Laboratory data

compound, source, cell volume [Å³]
"MoO3 (Pnma, 16 atoms per cell, 293 K, diffraction)", experimental, 202.8
"ZnF2 (P42/mnm, Z = 2, diffraction)", experimental, 69.37
"ZrCr2 (C14 (MgZn2 type), P63/mmc, Z = 4, 298 K, X-ray diffraction)", experimental, 185.7
"KH5RuC6NCl3O5 (P-1, 44 atoms per cell, 200 K, diffraction)", experimental, 638.5
"C3H6O4N (P21/c, Z = 4, 300 K, diffraction)", experimental, 528.6
"TlCdN3O6 (Pm-3, Z = 1, diffraction)", experimental, 152.3
"PdH (Fm-3m, Z = 4)", experimental, 68.42
"CeP5O14 (P1, 40 atoms per cell, diffraction)", experimental, 541.2
"Rb2MoS4 (Pnma, Z = 4, 293 K, diffraction)", experimental, 845.1
"CrBr3 (R-3, 24 atoms per cell, hexagonal axes)", experimental, 632.3
"Ba4SiAs4 (P-43n, 72 atoms per cell, diffraction)", experimental, 2356
"TaSe2 (P63mc, Z = 4, diffraction)", experimental, 261
"LiNbO3 (hexagonal, R3c, hexagonal axes, Z = 6)", experimental, 318
"LiCu2Sn (P63/mmc, 8 atoms per cell, powder X-ray diffraction)", experimental, 122.4
"Ag2N11H3 (P21/c, Z = 4, 220 K, diffraction)", experimental, 772
"RbNa5Be8O11 (P-1, 50 atoms per cell, diffraction)", experimental, 544.7
"CdGeO3 (Pnma, 20 atoms per cell, diffraction)", experimental, 203.6
"LuH2 (fluorite, Fm-3m, Z = 4, 298 K)", experimental, 127.6
"U3Si (δ, I4/mcm, 16 atoms per cell, phase stable below 765 C)", experimental, 316.2
"CaCd2P2 (CaAl2Si2 type, P-3m1, 5 atoms per cell, X-ray diffraction)", experimental, 111.4
"BaTiSi3O9 (benitoite, P-6c2, 28 atoms per cell)", experimental, 372.7
"PuRh3 (Cu3Au type, Pm-3m, 4 atoms per cell)", experimental, 64.43
"Rb2Na4Co2O5 (P42/mnm, Z = 2)", experimental, 428.2
"CuAlS2 (I-42d, Z = 4, experimental value quoted from Hahn et al.)", experimental, 293.8
"LaIrSi (P213, 12 atoms per cell)", experimental, 257.6
"InSb (sphalerite, F-43m, 8 atoms per cell, 293 K, powder X-ray diffraction)", experimental, 271.7
"Te2O5 (P21, Z = 2, diffraction)", experimental, 193.9
"H6C6BrNO (Pbca, 120 atoms per cell, 298 K, diffraction)", experimental, 1377
"MgNi2 (C36, MgNi2 type, P63/mmc, 24 atoms per cell)", experimental, 316
"C13H8NS (P-1, Z = 2, 293 K, diffraction)", experimental, 478.9
"RhGe (orthorhombic MnP-type, Pnma, Z = 4, Pnma setting, single crystal X-ray diffraction)", experimental, 119.3
"MnO (NaCl-type, Fm-3m, Z = 4, above 120 K)", experimental, 87.53